Task: estimate the r²SCAN result for Hf₂ZrNbO (P4/mmm).
Answer: unscreened intraband plasma energy 4.62 eV, smallest principal value of unscreened ħω_p 4.53 eV, lowest plasmon energy ħω_pl 9.43 eV, plasmonic FOM (−Re ε/Im ε) at 633 nm 0.13, percentage of solar radiation absorbed by an opaque slab 39 % and visible light transmission (VLT) through a 10 nm film 23 %

Q: What does HSE06 give for the complex formed by interstitial Cu and a Zn atom occupying an Al lattice site in corundum (Al₂O₃) (remark: the host may rearrange around Zn_Al–Cu_i(-2); Zn_Al–Cu_i can rearrange into a lower defect)?
A: The μ_spin(q = -2) is 0 μ_B.

Q: What does PET-OMAD-S (machine-learned potential) give for AgAl4 (R-3m) (+2% uniaxial strain along [11-20], other dimensions held)?
A: The lowest optical phonon frequency at Γ (imaginary shown as negative) is 72.36 cm⁻¹.

Q: What does r²SCAN give for Y2ZrN3 (I4/mmm)?
A: The modulus of rigidity (G) is 144 GPa and the E is 345 GPa.

Task: estimate the r²SCAN+U result for Cs₂UOI₅ (I4mm).
Answer: convex hull distance ΔE_hull 64 meV per atom and crystallographic density D_x 4.57 g/cm^3

Q: What does r²SCAN give for AgAu (Pmma)?
A: The Ag 4d orbital occupancy per atom is 9.9, the band center ε_4d − E_F of occupied Ag states is -4.58 eV, the Au 5d orbital occupancy per atom is 9.8 and the band center ε_5d − E_F of occupied Au states is -4.28 eV.

Q: What does r²SCAN give for La₂PdGe (P2₁/m)?
A: The V/N is 27.0 Å³ per atom.

Task: estimate the r²SCAN result for La₃Ru₇ (P-1) (remark: the magnetic order is undecided).
Answer: largest local moment 0.44 μ_B, μ_0M_s 0.00 T, abs(P(E_F)) 0.00 % and energy gain of the FM state over the most stable alternative spin configuration -2 meV per magnetic atom

Task: estimate the HSE06 + SOC result for electrons in ZrP₂ (Pnma).
Answer: S (600 K, doping 1e+18 cm⁻³) -4 μV K⁻¹, S (600 K, doping 1e+19 cm⁻³) -4 μV K⁻¹ and S (600 K, doping 1e+21 cm⁻³) -9 μV K⁻¹

Q: What does r²SCAN give for VAu (P21/m)?
A: The K_0 is 170 GPa.

Task: estimate the r²SCAN+rVV10 result for tetragonal Mo₃B₂(201)/cubic cadmium selenide (110).
Answer: shortest interatomic distance across the interface 2.59 Å and interface dipole Δ 0.324 eV

Q: What does HSE06 give for TlHg₃As₂Cl₃ (Pbcm)?
A: The calculated lowest direct bandgap is 2.06 eV, the calculated E_g^SOC is 1.98 eV and the calculated minimum direct band gap with spin-orbit coupling is 2.12 eV.

Q: What does r²SCAN+U give for BaFe₂O(BO₃)₂ (R32)?
A: The average Bader volume of Ba is 24.6 Å3, the average Bader volume of Fe is 10.3 Å3, the average Bader volume of B is 1.7 Å3 and the average Bader volume of O is 17.9 Å3.

Task: estimate the r²SCAN result for Sr₂ZnIn (Fm-3m).
Answer: average QTAIM charge of Sr 1.27 e, average QTAIM charge of Zn -0.98 e and average QTAIM charge of In -1.55 e

Task: estimate the HSE06 result for CoPd₃Si₈ (Pm-3m).
Answer: E_f -0.27 eV per atom

Q: What does r²SCAN give for In₃AlAs₄ (R3m)?
A: The length of lattice vector a is 4.241 Å, the unit cell dimension c is 41.62 Å, the crystallographic density D_x is 5.156 g/cm^3, the average distance from each atom to its closest neighbor is 2.568 Å, the shortest bond length from In to its first coordination sphere is 2.618 Å and the maximum first-shell In–neighbour separation r_max is 2.655 Å.

Q: What does r²SCAN give for a neutral S vacancy in Sc2Se2S (C2/m) (S-rich)?
A: The formation energy without structural relaxation is 4.49 eV and the change in total magnetic moment is 0.0 μ_B.

Task: estimate the r²SCAN+U result for LiCeI3 (P21/m).
Answer: effective valence band density of states (300 K) 5.4e+19 per cm³, separation of the two highest valence bands in the VBM spin channel 0.08 eV and energy offset to the valence-band maximum of the other spin channel 2.75 eV

Task: estimate the r²SCAN+rVV10 result for fcc silver(110)/post-perovskite CaPtO₃(110).
Answer: shortest interatomic distance across the interface 2.26 Å and interface dipole Δ -1.76 eV

Q: What does r²SCAN with HSE06 band edges give for a N atom occupying an O lattice site in B-Nb₂O₅ (C2/c) (8f site at (0.11, 0.45, 0.97))?
A: The zero-phonon energy for electron capture at a centre of charge 0 is 2.26 eV, the relaxation energy E_rel (electron capture, initial charge 0) is 0.89 eV, the mean phonon energy E_ph for capture of an electron by the 0 charge state is 66 meV, the lower bound on the Huang–Rhys factor S for electron capture in charge state 0 is 13.6, the classical barrier for electron capture by multiphonon emission at a center of charge 0 is 0.53 eV and the photoluminescence peak energy for radiative recombination of a conduction-band electron with the defect in charge state 0 is 1.37 eV.

Q: What does r²SCAN give for Zr₃Ni₂In₃ (P-62m)?
A: The unscreened intraband plasma energy is 2.89 eV, the smallest principal value of unscreened ħω_p is 2.21 eV, the lowest plasmon energy ħω_pl is 14.36 eV, the percentage of solar radiation absorbed by an opaque slab is 44 %, the visible light transmission (VLT) through a 10 nm film is 20 % and the energy width ΔE of the hyperbolic window is 0.00 eV.

Task: estimate the r²SCAN+rVV10 result for Rb₃P₂Cl₉ (P-3m1).
Answer: electron density-of-states effective mass 1.7 m₀, conduction band effective density of states N_c at 300 K 5.8e+19 per cm³, E_CB2 − E_CB1 0.15 eV, effective mass (holes) 0.83 m₀, density-of-states mass m_d* for holes 1.0 m₀ and effective valence band density of states (300 K) 2.5e+19 per cm³

Task: estimate the r²SCAN result for the (111) surface of Pd5Se2 (C2/c).
Answer: γ_surf 0.71 J m⁻²

Task: estimate the HSE06 + SOC result for holes in CuInTeS (I2₁2₁2₁).
Answer: maximum PF/τ at 300 K 8.5 ×10¹⁰ W/(m K² s), maximum PF/τ at 600 K 31 ×10¹⁰ W/(m K² s) and maximum PF/τ at 900 K 55 ×10¹⁰ W/(m K² s)

Task: estimate the GGA-PBEsol result for Ti₄As₃ (I-43d).
Answer: V/N 15.6 Å³ per atom

Task: estimate the r²SCAN result for Ta4SnC2As (P-6m2).
Answer: energy width ΔE of the hyperbolic window 0.00 eV and average interband ε₂ between 800 and 2500 nm 38

Task: estimate the HSE06 result for Mo₂GaC (P-6m2).
Answer: DOS within ~0.2 eV of E_F 0.378 states/eV per atom, average Fermi velocity 5.383 10⁵ m/s, Hill shear modulus 149.5 GPa, Young's modulus E in the Hill approximation 371.4 GPa, C11 413.2 GPa and C12 185.6 GPa

Task: estimate the Meep, on r²SCAN with the gap of HSE06 result for Ca3SnTe2Br4 (R3m).
Answer: extinction ratio of the wire-grid polariser at a wavelength of 193 nm 15.2 dB and transmission of the wire grid at 193 nm 33 %

Task: estimate the r²SCAN result for Rb₂NaHoF₆ (I4/m).
Answer: electron eff. mass (ab plane) 0.51 m₀ and conduction-band effective mass along c 0.52 m₀

Q: What does GGA-PBEsol give for CdIn₂SnO₆ (R3) (+3% uniaxial deformation along [1-100], cell otherwise fixed)?
A: The lowest optical phonon frequency at Γ (imaginary shown as negative) is 93.90 cm⁻¹.

Task: estimate the r²SCAN+U result for Gd₃Ni₂TaO₉ (P2₁/c).
Answer: E_f -3.04 eV per atom

In the lab, Nb2Se (C2/m) shows a volume of 18.51 Å³/atom (diffraction).
Q: What does r²SCAN+D3(BJ) give for Nb₂Se (P4/nmm)?
A: The V/N is 18.8 Å³ per atom.